DFT results

NbCo$_2$Cu in P4/mmm
functional: DFT-PBEsol
mean density of states in a window of roughly ±0.2 eV centred on E$_F$: 0.657 states/eV per atom
mean carrier speed at the Fermi energy: 1.712 10⁵ m/s
Voigt–Reuss–Hill shear modulus: 65.89 GPa
modulus of elasticity (Hill average): 179.8 GPa
C$_{11}$: 277.0 GPa
C$_{12}$: 246.8 GPa

In$_2$AlP$_2$As in I$\bar{4}$m2
functional: HSE06@PBE
calculated direct band gap: 1.614 eV

LiNi2Ga in Fm-3m
functional: DFT-r2SCAN
cell volume per atom: 11 Å³ per atom

Cs2Zn3O4 in C2/c
functional: DFT-HSE06
calculated smallest direct gap: 3.34 eV
ρ$_{calc}$: 5.76 g cm⁻³
E$_{compound}$ − E$_{competing}$ phases: 8 meV atom⁻¹

SrSi$_2$ in P$\bar{3}$m1
functional: DFT-PBE
lowest ω$_{opt}$(Γ) (< 0 if imaginary): 146.5 1/cm

SrPd3Sb in P4mm
functional: DFT-r2SCAN
magnetic moment per atom: 0.0 Bohr magnetons per atom

wurtzite ZnO, -1% strain applied along the [0001] axis
functional: DFT-PBEsol
remark: without LO-TO splitting
top zone-centre optical mode: 533 1/cm
experiment: ZnO (P63mc): highest zone-centre phonon 552 cm⁻¹ (the silent B1 mode, at 10 K, by inelastic neutron scattering, on a single crystal)

matlockite-type PbFBr
functional: DFT-PBEsol
compression modulus: 47 GPa

half-Heusler HfNiSn in F$\bar{4}$3m
functional: PET-OMAD-S (machine-learned potential)
longitudinal wave speed c$_L$ in a polycrystal: 4.492 km s⁻¹
polycrystalline shear wave velocity: 2.558 km s⁻¹
Debye temperature from elastic constants: 320.7 K

Th$_8$C in Fm$\bar{3}$m
functional: DFT-r2SCAN
cell volume per atom: 30 Å³ per atom

BaLa$_2$Cu$_6$ in P6/mmm
functional: DFT-r2SCAN
cell volume per atom: 22 Å³ per atom

Ni$_2$Ge in Pnma
functional: DFT-r2SCAN
ρ$_{calc}$: 9.10 g cm⁻³
E$_{compound}$ − E$_{competing}$ phases: 3 meV atom⁻¹
cohesive energy: 4.65 eV/atom
Fermi-level density of states: 0.51 per eV per atom

TbMgNiH4 in P213
functional: DFT-r2SCAN
cell volume per atom: 10 Å³ per atom

PtSi2P2 in P21/c
functional: HSEsol
ρ$_{calc}$: 6.41 g cm⁻³

Ba$_2$Zn$_2$Sb$_3$ in I4/mmm
functional: r2SCAN+rVV10
magnetic moment per atom: 0.0 Bohr magnetons per atom

B20 CoSi, +2% strain applied along the [001] axis
functional: DFT-PBE
lowest ω$_{opt}$(Γ) (< 0 if imaginary): 179.7 1/cm

LiZnP in F$\bar{4}$3m
functional: r2SCANh
magnetic moment per atom: 0.0 Bohr magnetons per atom

fcc La in Fm$\bar{3}$m
functional: DFT-PBE
remark: doubtful
linear CTE α$_{avg}$ (300 K): 5.920 ×10⁻⁶ K⁻¹
thermodynamic Grüneisen parameter γ$_{th}$ at room temperature: 0.379
experiment: La (P63/mmc): linear thermal expansion coefficient 5 10⁻⁶/K (293 to 313 K), Grüneisen parameter 1 (approximate)

YAlNAs in P3m1
functional: DFT-r2SCAN
E$_{form}$: -1.3 eV/atom

PbSO$_4$ in I4$_1$/a
functional: DFT-r2SCAN
E$_{form}$: -1.6 eV/atom
experiment: PbSO4 (BaSO4 type, Pnma): formation enthalpy -219.9 kcal/mol (298 K)

SrAl$_2$Ga$_2$ in P$\bar{3}$m1
functional: PET-MAD-S 1.6 (machine-learned potential)
E$_{form}$: -0.2 eV/atom

CdSeO$_3$ in P2$_1$/c
functional: DFT-r2SCAN
calculated smallest direct gap: 4.17 eV

KP$_3$S$_2$ in P2$_1$/m
functional: DFT-r2SCAN
cell volume per atom: 26 Å³ per atom

Li$_3$TaO$_4$ in P2/c
functional: DFT-HSE06
calculated E$_{gap}$: 6.1 eV
experiment: Li3TaO4 (alloy, Fm-3m): band gap 4.65 eV

tetradymite-type Sb$_2$Te$_2$Se, temperature: 600
functional: scattering in proportion to the density of states in r2SCAN with spin-orbit coupling
undoped Seebeck coefficient at 600 K (scattering rate proportional to the DOS): 3 μV/K

Hf2Mo3Zn in R-3m
functional: DFT-r2SCAN
E$_{form}$: -0.1 eV/atom

Hg$_2$MoO$_4$ in I222
functional: r2SCAN+D4
ρ$_{calc}$: 7.36 g cm⁻³
E$_{compound}$ − E$_{competing}$ phases: 70 meV atom⁻¹

Ba$_2$Sr$_2$Tl in I4/mmm
functional: DFT-r2SCAN
cell volume per atom: 52 Å³ per atom

KSnVO$_4$ in P2$_1$3
functional: r2SCAN+rVV10
cell volume per atom: 18 Å³ per atom

Tl$_2$SnP$_2$S$_6$ in P$\bar{3}$
functional: rev-vdW-DF2
E$_{form}$: -0.4 eV/atom

Li2MnF4 in I4/mmm
functional: r2SCAN+U
maximum local moment m$_{max}$: 4.19 μB
saturation magnetization: 0.00 T
energy by which FM order is favored over the best competing order: -26 meV per magnetic atom

BaSeO$_3$ in P2$_1$/m
functional: the Bethe-Salpeter equation (on r2SCAN's bands)
BSE-calculated electron–hole binding energy of the lowest-lying spin-singlet exciton: 1.055 eV
splitting between the lowest singlet and the lowest bright exciton: 0.000 meV
first bright exciton's total oscillator strength: 0.75 per nm³
oscillator strength of the first bright exciton along its strongest polarization direction: 2.3 per nm³
ΔE$_{ST}$: 870.3 meV